First-principles data

With hybrid DFT (HSE06), we obtain for CoPtAs [P4/nmm] (remark: doubtful: it includes the strain energy of another functional's geometry) a formation energy of -0.10 eV per atom.
With DFT (r2SCAN), we obtain for K$_2$Cu$_3$CdF$_{12}$ [#166] a formation energy of -2.19 eV per atom.
Calculations on Ca$_2$Al$_2$O$_5$ [#71] with r2SCAN+rVV10 (remark: doubtful: it includes the strain energy of another functional's geometry) yield a formation energy of -2.99 eV per atom. Experiment gives Ca2Al2O5 (phase not stated) a formation enthalpy of -3.39 eV/atom (298 K).
Calculations on YSc$_4$Al$_2$ [#166] with DFT (r2SCAN) yield a formation energy of -0.27 eV per atom.
With r2SCAN+rVV10, we obtain for Ni$_4$AlPSe$_4$ [#112] a formation energy of -0.29 eV per atom.
With vdW-DF-cx, we obtain for AgGaO$_2$ [#122] (remark: doubtful: it includes the strain energy of another functional's geometry) a formation energy of -1.25 eV per atom.
Calculations on In$_3$GaAs$_2$Sb$_2$ [#25] with AM05 (remark: doubtful: it includes the strain energy of another functional's geometry) yield a formation energy of -0.14 eV per atom.
With hybrid DFT (HSE06), we obtain for Cu2CdTiS2Se2 [Fmm2] a formation energy of -0.79 eV per atom.
Calculations on GaAlSe$_3$ [#36] with PET-OMAD-S+D3(BJ) (machine-learned potential) yield a formation energy of -0.59 eV per atom.
With MS2, we obtain for chalcopyrite CuGaTe$_2$ a formation energy of -0.24 eV per atom. As measured, CuGaTe2 (I-42d) has a formation enthalpy of -168.2 kJ/mol, or -0.4358 eV/atom.
Calculations on Rb$_2$In$_2$(Te$_4$O$_{10}$)(TeO$_3$)$_2$ [#2] with LAK yield a formation energy of -1.47 eV per atom.
With r2SCAN+rVV10, we obtain for Au$_2$P$_2$Se$_6$ [#12] a formation energy of -0.05 eV per atom.
With PBEsol+D3, we obtain for Ca$_2$ZnAsSb [#36] (remark: doubtful: it includes the strain energy of another functional's geometry) a formation energy of -0.92 eV per atom.
With hybrid DFT (HSE06), we obtain for HfZrPtTe6 [Cm] (remark: doubtful: it includes the strain energy of another functional's geometry) a formation energy of -0.81 eV per atom.
With r2SCAN+rVV10, we obtain for C$_8$H$_{18}$Cl$_2$Cu$_2$S$_2$ [#14] a formation energy of -0.24 eV per atom.
With DFT-PBEsol, we obtain for TaCoNiSi$_3$ [#160] a formation energy of -0.51 eV per atom.
Calculations on TiNb$_2$S$_6$ [#164] with r2SCAN+rVV10 yield a formation energy of -1.32 eV per atom.
Calculations on Cu$_2$CdGeSe$_4$ [#1] with BEEF-vdW (remark: doubtful: it includes the strain energy of another functional's geometry) yield a formation energy of -0.31 eV per atom.
With DFT (r2SCAN), we obtain for ScZr$_2$Au [#99] a formation energy of -0.36 eV per atom.
With r2SCAN+rVV10, we obtain for LaFeB [#129] a formation energy of -0.22 eV per atom.
Calculations on Ti3Ru2Sn3 [P-62m] with DFT (r2SCAN) yield a formation energy of -0.41 eV per atom.
Calculations on SrZn(AsO$_4$)(OH) [#19] with DFT (r2SCAN) yield a formation energy of -1.98 eV per atom.
With DFT (r2SCAN), we obtain for ZrRh4Ga3 [R-3m] a formation energy of -0.81 eV per atom.
With DFT (r2SCAN), we obtain for K$_3$PmTm$_2$O$_6$ [#12] a formation energy of -3.02 eV per atom.
With r2SCAN+rVV10, we obtain for MoPNSe$_3$ [#26] a formation energy of -0.03 eV per atom.
With TPSS, we obtain for Nb$_2$MoSi$_2$ [#127] (remark: doubtful: it includes the strain energy of another functional's geometry) a formation energy of -0.61 eV per atom.
Calculations on CuSbSe$_2$ [#6] with r2SCAN+rVV10 yield a formation energy of -0.16 eV per atom. In experiments on CuSbSe2 (Pnma), the formation enthalpy is -98.49 kJ/mol (powder, 298 K, EMF).
With DFT-PBEsol, we obtain for VIr$_2$Ni$_2$ [#12] a formation energy of -0.25 eV per atom.
Calculations on MgZnAl4 [Cmc21] with DFT (r2SCAN) yield a formation energy of 0.03 eV per atom.
With PET-OMat-S (machine-learned potential), we obtain for Ti2W5 [Fmmm] a formation energy of -0.03 eV per atom.
Calculations on Rb$_2$ZnSnSe$_4$ [#70] with DFT (r2SCAN) yield a formation energy of -0.99 eV per atom.
With DFT (r2SCAN), we obtain for Zn$_2$AuInO$_4$ [#166] a formation energy of -1.41 eV per atom.